First-principles data

ScRhAu2 [I4/mmm] was studied in PBEsol+DMFT, where its electronic specific-heat coefficient γ equals 2.908 mJ/(mol K²).
Within PBEsol+DMFT, a (010) film of Ni2GaP (about 8 Å thick (on the ordered crystal's own axes), with As for the outermost P) is found to have an electronic specific-heat coefficient γ of 5.100 mJ/(mol K²).
Zr3PdNi3P4 [Pm, #6] was studied in PBEsol+DMFT, where its electronic specific-heat coefficient γ equals 6.76 mJ/(mol K²).
The (100) surface of Hf2CoSn [P2_1/m, #11] (film 5.4 angstroms in thickness) was studied in PBEsol+DMFT, where its electronic specific-heat coefficient γ equals 6.684 mJ/(mol K²).
Within PBEsol+DMFT, MoVFeAl [P4mm, #99] is found to have an electronic specific-heat coefficient γ of 46.52 mJ/(mol K²).
In experiments on MoP (P-6m2), the Sommerfeld coefficient is 2.38 mJ/(mol K²) (from the heat capacity, on a single crystal). Within PBEsol+DMFT, MoP [P-6m2] (-3% biaxial strain in the (11-20) plane) is found to have an electronic specific-heat coefficient γ of 2.150 mJ/(mol K²).
Within PBEsol+DMFT, TiAl5 [C2/m] is found to have an electronic specific-heat coefficient γ of 11.922 mJ/(mol K²).
YCoIn5 [P4/mmm] was studied in PBEsol+DMFT, where its electronic specific-heat coefficient γ equals 6.566 mJ/(mol K²).
Within PBEsol+DMFT, FeGe2 [I4/mcm, #140] (+0.75% uniaxial deformation along [001]) is found to have an electronic specific-heat coefficient γ of 31.53 mJ/(mol K²).
Within PBEsol+DMFT, Fe2Ge [P-62m, #189] is found to have an electronic specific-heat coefficient γ of 108.63 mJ/(mol K²).
Within PBEsol+DMFT, FeRh2S4 [P-1, #2] (+2% uniaxial deformation along [001]) is found to have an electronic specific-heat coefficient γ of 20.909 mJ/(mol K²).
MgSc2Ni [P4/mmm, #123] was studied in PBEsol+DMFT, where its electronic specific-heat coefficient γ equals 8.220 mJ/(mol K²).
NbPt3 [I4/mmm] was studied in PBEsol+DMFT, where its electronic specific-heat coefficient γ equals 5.360 mJ/(mol K²).
The (100) surface of Pd5Cu2Sb [I4/mmm] (4.0 Å film) was studied in PBEsol+DMFT, where its electronic specific-heat coefficient γ equals 12.288 mJ/(mol K²).
Within PBEsol+DMFT, NiVO4 [P2/c] (-2.25% uniaxial strain along [010], other dimensions held) is found to have an electronic specific-heat coefficient γ of 32.298 mJ/(mol K²).
infinite-layer SrCuO2 [P4/mmm, #123] (-0.75% uniaxial deformation along [001]) was studied in PBEsol+DMFT, where its electronic specific-heat coefficient γ equals 2.828 mJ/(mol K²).